DFT results

Formula; Symmetry; Case; Method; Remark; Result; lab value
Ni2Sn3; P63/mmc; -; PBEsol+DMFT; -; electronic heat capacity coefficient γ 4.560 mJ/(mol K²); -
Li2RuSnN; P4/mmm, #123; -; DFT-r2SCAN; -; "energy above hull 30 meV/atom; cohesive energy 3.84 eV/atom; states at Fermi level 0.18 per eV per atom; unenhanced Sommerfeld coefficient 2.15 mJ/(mol K²); density 6.25 g/cm³; formation energy with spin-orbit coupling -0.342 eV/atom"; -
Rb4Hg2O; C2/m, #12; -; DFT-r2SCAN; -; "energy above hull 36 meV/atom; cohesive energy 1.53 eV/atom; states at Fermi level 0.27 per eV per atom; unenhanced Sommerfeld coefficient 4.41 mJ/(mol K²); density 4.66 g/cm³; formation energy with spin-orbit coupling -0.568 eV/atom"; -
IrNi4 (100) surface; I4/m, #87; 8.4 Å thick film; PBEsol+DMFT; -; electronic heat capacity coefficient γ 55.35 mJ/(mol K²); -
WMoIr2Co4; Amm2, #38; -; PBEsol+DMFT; -; electronic heat capacity coefficient γ 27.592 mJ/(mol K²); -
Co4Ga3Ge; R3, #146; -; r²SCAN+DMFT at 600 K with a fixed double counting; -; "magnetic ions' share of the states at the poorer edge of the gap by DMFT, taken as 0 if there is no gap or a wide band sets it 0.00 %; electronic heat capacity coefficient by DMFT 30.56 mJ/(mol K²)"; -
NaCuGe; I4/mmm; -; r²SCAN, harmonic; -; "ratio of the lowest phonon gap's upper edge to its lower (1 if there is no gap) by r2SCAN 1; zero-point energy by r2SCAN 26.9 meV per atom; vibrational entropy at 298 K by r2SCAN 111.3 J/(mol K)"; -
RhNi2Cu5; C2/m, #12; -; PBEsol+DMFT; -; electronic heat capacity coefficient γ 28.072 mJ/(mol K²); -
Sc4SiSe2S; P2/m, #10; -; DFT-r2SCAN; -; "energy above hull 13 meV/atom; cohesive energy 5.28 eV/atom; states at Fermi level 0.38 per eV per atom; unenhanced Sommerfeld coefficient 7.20 mJ/(mol K²); density 4.17 g/cm³"; -
ordered Hf2Sn0.5Ge0.5; P4/mcc, #124; -; DFT-r2SCAN; -; "energy above hull 52 meV/atom; cohesive energy 5.95 eV/atom; states at Fermi level 0.36 per eV per atom; unenhanced Sommerfeld coefficient 2.55 mJ/(mol K²); density 12.14 g/cm³; formation energy with spin-orbit coupling -0.518 eV/atom"; -
Pt5NiCu6 (001) surface; Immm, #71; 11.4 Å thick film; PBEsol+DMFT; -; electronic heat capacity coefficient γ 26.71 mJ/(mol K²); -
Cu2Si; C2/c, #15; -; DFT-r2SCAN; -; "energy above hull 109 meV/atom; cohesive energy 4.11 eV/atom; states at Fermi level 0.23 per eV per atom; unenhanced Sommerfeld coefficient 1.62 mJ/(mol K²); density 7.16 g/cm³"; -
PtBiSb; P213; -; DFT-r2SCAN; -; "energy above hull 12 meV/atom; cohesive energy 3.89 eV/atom; states at Fermi level 0.18 per eV per atom; unenhanced Sommerfeld coefficient 1.29 mJ/(mol K²); density 11.94 g/cm³; formation energy with spin-orbit coupling -0.341 eV/atom"; -
MnGa4; Im-3m, #229; -; PBEsol+DMFT; not the ground state; electronic heat capacity coefficient γ 17.435 mJ/(mol K²); Sommerfeld coefficient 9.15 mJ/(mol K²) (at low temperatures, by relaxation calorimetry, on several crystals glued together)
GaSCl; Pmn21, #31; -; r²SCAN+rVV10; -; "isochoric heat capacity (50 K) 21.9 J/(mol K); isochoric heat capacity (100 K) 40.2 J/(mol K); isochoric heat capacity (200 K) 59.7 J/(mol K); isochoric heat capacity (298 K) 66.9 J/(mol K); isochoric heat capacity (600 K) 72.6 J/(mol K); isochoric heat capacity (1000 K) 74.1 J/(mol K)"; -
Hf4GeP; P4/mcc, #124; -; DFT-r2SCAN; -; "energy above hull 15 meV/atom; cohesive energy 6.34 eV/atom; states at Fermi level 0.32 per eV per atom; unenhanced Sommerfeld coefficient 4.44 mJ/(mol K²); density 12.3 g/cm³; formation energy with spin-orbit coupling -0.893 eV/atom"; -
Nb14ZnSn; P4/mmm, #123; -; DFT-r2SCAN; -; "energy above hull 67 meV/atom; cohesive energy 5.94 eV/atom; states at Fermi level 1.09 per eV per atom; unenhanced Sommerfeld coefficient 41.0 mJ/(mol K²); density 8.54 g/cm³; formation energy with spin-orbit coupling -0.013 eV/atom"; -
In6Ga8Sn; R-3, #148; -; DFT-r2SCAN; -; "energy above hull 80 meV/atom; cohesive energy 2.61 eV/atom; states at Fermi level 0.40 per eV per atom; unenhanced Sommerfeld coefficient 14.2 mJ/(mol K²); density 6.40 g/cm³; formation energy with spin-orbit coupling 0.079 eV/atom"; -
Mg2IrZn2; C2/c; -; DFT-r2SCAN; -; "energy above hull 102 meV/atom; cohesive energy 2.99 eV/atom; states at Fermi level 0.38 per eV per atom; unenhanced Sommerfeld coefficient 4.50 mJ/(mol K²); density 7.95 g/cm³; formation energy with spin-orbit coupling -0.284 eV/atom"; -
CaZn2Al4; Cmmm, #65; -; DFT-r2SCAN; -; "energy above hull 44 meV/atom; cohesive energy 2.97 eV/atom; states at Fermi level 0.29 per eV per atom; unenhanced Sommerfeld coefficient 4.83 mJ/(mol K²); density 3.62 g/cm³"; -
ε-Fe2N; -; -; DFT-r2SCAN; -; "isochoric heat capacity (50 K) 9.6 J/(mol K); isochoric heat capacity (100 K) 30.0 J/(mol K); isochoric heat capacity (200 K) 52.2 J/(mol K); isochoric heat capacity (298 K) 62.1 J/(mol K); isochoric heat capacity (600 K) 71.1 J/(mol K); isochoric heat capacity (1000 K) 73.5 J/(mol K)"; Fe2N (phase not stated): heat capacity 70 J/(mol K) (298 K)
Hf4Rh5In; P4/mmm, #123; -; DFT-r2SCAN; -; "energy above hull 65 meV/atom; cohesive energy 6.36 eV/atom; states at Fermi level 0.64 per eV per atom; unenhanced Sommerfeld coefficient 15.0 mJ/(mol K²); density 13.04 g/cm³; formation energy with spin-orbit coupling -0.858 eV/atom"; -
Zr2CAs; P63/mmc, #194; -; DFT-r2SCAN; -; "energy above hull 29 meV/atom; cohesive energy 6.60 eV/atom; states at Fermi level 0.52 per eV per atom; unenhanced Sommerfeld coefficient 4.88 mJ/(mol K²); density 6.78 g/cm³"; -
Ti2InN; P63/mmc, #194; -; DFT-r2SCAN; -; "vibrational entropy (50 K) 5.6 J/(mol K); vibrational entropy (100 K) 23.6 J/(mol K); vibrational entropy (200 K) 61.6 J/(mol K); vibrational entropy (298 K) 92.4 J/(mol K); vibrational entropy (600 K) 155.2 J/(mol K); vibrational entropy (1000 K) 204.4 J/(mol K)"; -
Sc2ON; C2/c, #15; -; DFT-r2SCAN; -; "energy above hull 0.0 meV/atom; cohesive energy 6.69 eV/atom; states at Fermi level 0.25 per eV per atom; unenhanced Sommerfeld coefficient 2.36 mJ/(mol K²); density 4.46 g/cm³"; -
MnPd12Ag3; P4/mmm, #123; -; DFT-r2SCAN; -; "energy above hull 12 meV/atom; cohesive energy 3.93 eV/atom; states at Fermi level 0.90 per eV per atom; unenhanced Sommerfeld coefficient 34.1 mJ/(mol K²); density 11.23 g/cm³"; -
Mn2PtSe6; C2/m, #12; -; r²SCAN+rVV10; -; "vibrational entropy (50 K) 32.4 J/(mol K); vibrational entropy (100 K) 103.5 J/(mol K); vibrational entropy (200 K) 222.3 J/(mol K); vibrational entropy (298 K) 304.2 J/(mol K); vibrational entropy (600 K) 456.3 J/(mol K); vibrational entropy (1000 K) 569.7 J/(mol K)"; -
Sr2Mg4AlSn3; P-4m2, #115; -; DFT-r2SCAN; -; "energy above hull 57 meV/atom; cohesive energy 2.80 eV/atom; states at Fermi level 0.27 per eV per atom; unenhanced Sommerfeld coefficient 6.3 mJ/(mol K²); density 4.01 g/cm³; formation energy with spin-orbit coupling -0.422 eV/atom"; -
BaMg4Ga4; P42/nmc, #137; -; DFT-r2SCAN; -; "energy above hull 40 meV/atom; cohesive energy 2.52 eV/atom; states at Fermi level 0.30 per eV per atom; unenhanced Sommerfeld coefficient 6.48 mJ/(mol K²); density 4.05 g/cm³"; -
Mg3Ir2RhIn3; P-62m, #189; -; PBEsol+DMFT; -; electronic heat capacity coefficient γ 10.332 mJ/(mol K²); -
Pt2Ga3 with gold occupying 4 out of 8 platinum sites and aluminum occupying 6 out of 12 gallium sites; -; -; DFT-r2SCAN; it fails the test of stability; "volume change on forming from the elements -0.234 %; heat of formation -0.548 eV/atom; energy above competing phases 0.10 eV/atom"; -
NbPt12In3; P4/mmm, #123; -; DFT-r2SCAN; -; "energy above hull 0.0 meV/atom; cohesive energy 5.65 eV/atom; states at Fermi level 0.53 per eV per atom; unenhanced Sommerfeld coefficient 20.2 mJ/(mol K²); density 17.97 g/cm³; formation energy with spin-orbit coupling -0.508 eV/atom"; -